Computed values

| formula | space group | system | functional | remark | result | lab value |
|---|---|---|---|---|---|---|
| Bi₄SSe₅ | C2/m | free-standing 2D crystal, layer number N = 1 | PET-OMat-S+D3(BJ) (machine-learned potential) | - | cleavage energy 0.34 J/m² | - |
| FeSc₃O₆ | Cm | - | r²SCAN | - | formation energy -3.22 eV per atom | - |
| TiMnGe | Pnma | - | r²SCAN | - | formation energy -0.55 eV per atom | - |
| Ca in a 600 nm thick Ga₁₉In₁₇N₃₆ layer doped to 1 × 10¹⁷ cm⁻³ | - | - | VASP (PBE+U) | - | level above the valence edge 0.4879 eV; solar efficiency 19.3 % | - |
| Ca₈CoCu₇Sn₈ | P3m1 | - | r²SCAN | the magnetic order is undecided | net magnetic moment 0.00 μB per atom | - |
| HfNbC2 | P4/nmm | 2 + 2 superlattice | GGA-PBEsol | - | electron-phonon coupling constant λ 0.816 | - |
| ReCoNi₄ | P-6 | - | r²SCAN | - | formation energy 0.07 eV per atom | - |
| LaCu₂In | Fm-3m | (110)-oriented surface, 4.8 Å thick film | GGA-PBEsol | - | mean distance to the nearest neighbour 2.689 Å; distance between the film's outermost nuclei 2.964 Å; shortest distance between two atoms 2.603 Å | - |
| GaAlN₂ | P3m1 | +2% (0001) biaxial strain | PBEsol+D3(BJ) | - | calculated smallest direct gap 2.612 eV | - |
| CSi3 | P3m1 | (11-20) surface, 10.1 Å film | GGA-PBEsol | - | mean distance to the nearest neighbour 2.000 Å; distance between the film's outermost nuclei 9.958 Å; shortest distance between two atoms 1.828 Å | - |
| NaCeO2 | I41/amd | - | r²SCAN | - | largest atomic moment 0.92 μB; magnetisation 0.00 T; lead of parallel spins over the best other order -1 meV per magnetic atom | ordered moment = 0.57 μB (for Ce, 1.5 K, neutron powder diffraction) |
| TmAgTe2 | Pmc21 | - | r2SCAN+rVV10 | - | formation energy -0.87 eV per atom | - |
| PbLuO₂F | Pnma | - | r2SCAN+rVV10 | - | volume 17.7 Å³ per atom | - |
| TcRh2 | R-3m | - | r²SCAN | - | density 12.14 g/cm³; energy above competing phases 82 meV/atom; cohesive energy 5.81 eV/atom; states at Fermi level 1.00 per eV per atom | - |
| In₂SeS₂ | I4₁md | - | r2SCAN+rVV10 | - | density 4.10 g/cm³; energy above competing phases 70 meV/atom; cohesive energy 3.50 eV/atom | - |
| BeAl₂C₂ | P-3m1 | - | GGA-PBEsol | - | lowest optical phonon at the zone centre (negative if imaginary) -169.7 cm⁻¹ | - |